| Element | Electron affinity (eV) |
|---|---|
| iodine | 3.06 |
| barium | 0.14 |
| vanadium | 0.53 |
| mercury | unbound |
| tantalum | 0.33 |
| helium | unbound |
| rhodium | 1.14 |
| sulfur | 2.08 |
| strontium | 0.052 |
| magnesium | unbound |